Computed values

Formula, Symmetry, Case, Functional, Remark, Result, experiment
Cu3Sn4, C2/m, -, DFT-r2SCAN, -, average volume per atom 20 A^3/atom, -
Li4EuN2, I4_1/amd, -, DFT-r2SCAN, -, R at λ = 450 nm 22 %; R at λ = 550 nm 17 %; R at λ = 633 nm 19 %; R at λ = 650 nm 18 %, -
GaS (0001) deposited on SrTa4O11 (11-20), -, -, r2SCAN+rVV10, -, minimum distance across the interface d_min 2.78 Å, -
RuAl(110) on Y-ended YB2(0001) (aluminium diboride structure), -, -, r2SCAN+rVV10, -, work of separation (WoS) 3.55 J/m²; work of adhesion (limited to the metal's work of cohesion) 3.55 J/m²; contact angle θ 72 deg; interfacial distance 2.63 Å, -
InBF4, Pnma, (102) surface, r2SCAN+rVV10, perhaps lowered by a distortion, surface energy γ 0.2 J/m², -
Fr3CuAg2Bi2, P-1, P-1 order with 33% unlike pairs, DFT-HSE06, -, calculated E_g 1.4 eV, -
ordered Al1.5In0.5SiO5, Pnn2, -, DFT-r2SCAN, -, calculated min. direct gap 4.880 eV, -
Y8CoIr2, C2/m, -, DFT-r2SCAN, "metallic, and in good metals electrons carry most of the heat", bulk modulus divided by modulus of rigidity 2.61; v_l 3.74 km s⁻¹; sound velocity v_T (shear mode) 1.89 km s⁻¹; Debye sound velocity v_D 2.11 km s⁻¹; Debye characteristic temperature 206 K; minimum lattice thermal conductivity κ_min 0.45 W m⁻¹ K⁻¹, -
ordered TiPtSn0.5Si0.5, Pm, "Sn vacancy defect, site 1b at 0.37 0.5 0.62, in the growth that favours it most", r2SCAN with HSE06 band edges, further charges may be stable, formation energy at the VBM for charge state +2 2.42 eV; formation energy at the VBM for charge state +1 2.72 eV; formation energy at the VBM for charge state 0 3.33 eV; formation energy at the VBM for charge state -1 4.09 eV; formation energy at the VBM for charge state -2 5.03 eV, -
TlAgSe, Pnma, -, DFT-r2SCAN, -, formation energy -0.3 eV/atom, "formation enthalpy -0.2567 eV/atom (298 K, EMF)"
SrGa2Sn3, Cmcm, -, DFT-r2SCAN, -, average volume per atom 29 A^3/atom, -
CuRhIrS4, Imma, -, DFT-r2SCAN, -, ⟨q_Bader⟩(Cu) 0.59 e; ⟨q_Bader⟩(Rh) 0.62 e; ⟨q_Bader⟩(Ir) 0.66 e; ⟨q_Bader⟩(S) -0.47 e, -
AsS2, C2, -, rVV10, -, lowest zone-centre optic mode frequency (negative when imaginary) 32.10 cm-1, -
monoclinic HfO2, P2_1/c, Zr dopant on a Hf site paired with Li in an interstitial position, PBE0, -, "E_b (Zr(Hf)[0] + Li(i)[+] -> (Zr(Hf)-Li(i))[+], energy released on pairing) 0.01 eV", -
Hf3Ni4Sb4, I-42m, -, HSE06 + SOC, -, n_i at 600 K 4.3e+16 cm⁻³; n_i at 900 K 1.3e+18 cm⁻³, -
Ba2SrTi3O9, Cmm2, holes, HSE06 + SOC, -, Seebeck coefficient at 600 K and a carrier concentration of 1e+18 cm⁻³ 715 uV/K; Seebeck coefficient at 600 K and a carrier concentration of 1e+19 cm⁻³ 517 uV/K; Seebeck coefficient at 600 K and a carrier concentration of 1e+20 cm⁻³ 320 uV/K; Seebeck coefficient at 600 K and a carrier concentration of 1e+21 cm⁻³ 140 uV/K, -